The measured electron affinity of astatine is 233 kJ/mol. What is the electron affinity of uranium? It is 30 kJ/mol. The electron affinity of the iron atom is 15 kJ/mol. Krypton has no positive electron affinity: its atomic anion is unbound. Cesium has an electron affinity of 46 kJ/mol. What is the electron affinity of europium? It is 11 kJ/mol. In the gas phase, rubidium has an electron affinity of 47 kJ/mol as a free atom. The element cerium has an electron affinity of 58 kJ/mol. Gold has an electron affinity of 223 kJ/mol. In the gas phase, fluorine has an electron affinity of 328 kJ/mol as a free atom.